First-principles data

* Sr3Rh7Cu8 (Cmmm): r2SCAN V/N 16.3 A^3/atom
* Ba2Sb (I4/mmm): derived from the RPA on formation and cohesion (on PBEsol's orbitals) compound E_f per Ba atom (RPA) -1.53 eV
* sodium lanthanum titanate (R32): r2SCAN heat of formation -3.31 eV per atom
* Al3NAs2 (I-4m2): PBEsol calculated lowest direct bandgap 0.238 eV
* Cs2Ba2V3F12 (P-3): r2SCAN+U V/N 16.0 A^3/atom
* Li2CdSnTe4 (I-4): r2SCAN+rVV10 calculated energy gap 1.39 eV
* vanadium oxydifluoride (Ima2): r2SCAN+U+rVV10 largest atomic magnetic moment 0.74 Bohr magnetons, volume magnetization μ_0M 0.00 T, energy advantage of parallel spin alignment over the best alternative arrangement -20 meV per magnetic atom
* half-Heusler LuNiSb (F-43m), (110) surface, 6.6 Å film: MACE-MPA-0 (machine-learned potential) surface energy per unit area 1.15 J m-2
* Cs2LiRuO4 (Cmc21): r2SCAN heat of formation -1.51 eV per atom
* monoclinic silver(II) oxide: HSE06 calculated energy gap 1.07 eV; vs observed: band gap = 1.0 eV (lower end of a quoted experimental range)
* WMo4As2Se8 (Imm2): r2SCAN magnetic moment 0.00 μB/atom
* LaPtGe2 (Immm): r2SCAN magnetic moment 0.00 μB/atom
* Hg2CdZnS4 (Pmm2): r2SCAN+rVV10 ρ 6.18 g/cm^3, cohesive energy (E_coh) 2.62 eV per atom
* SrZn2As2 (P-3m1): r2SCAN, of the electrons alone, at long wavelengths refractive index (RI) 3.283, linear birefringence 0.185
* KBaSb (F-43m): r2SCAN+rVV10 heat of formation -0.96 eV per atom
* Sr2ZnTl (Fm-3m): r2SCAN ρ 5.85 g/cm^3, cohesive energy (E_coh) 2.13 eV per atom, DOS at the Fermi level 0.737 per eV per atom
* marshite (copper(I) iodide): Slack's formula on r2SCAN+rVV10's elastic constants Slack-model lattice thermal conductivity κ_L at 300 K 2.2 W/m-K; vs observed: thermal conductivity = 1.68 W/(m K) (298 K)
* rutile (titanium dioxide): r2SCAN heat of formation -3.31 eV per atom; vs observed: formation enthalpy = -943.9 kJ/mol (298 K, CODATA review of thermochemical data)
* zinc-blende AlP (F-43m), -4.5% biaxial strain in the (001) plane: PBE V/N 19.8 A^3/atom
* TiWMoAl (F-43m): r2SCAN lowest q = 0 optical phonon frequency ν_opt (minus sign if imaginary) 134.1 1/cm
* Pd7Ga3 (C2/m): PBE modulus of rigidity 51 GPa, Young's modulus 137 GPa
* HfHg3 (Pm-3m): r2SCAN ρ 15.39 g/cm^3, signed distance to the hull of all other phases (positive above) 91 meV per atom, cohesive energy (E_coh) 1.91 eV per atom, DOS at the Fermi level 0.70 per eV per atom
* LiBeBN2 (Pmm2): r2SCAN ρ 2.07 g/cm^3, signed distance to the hull of all other phases (positive above) 60 meV per atom, cohesive energy (E_coh) 5.33 eV per atom
* W2Mo2O11Cl2 (C2): r2SCAN+rVV10 B_0 42 GPa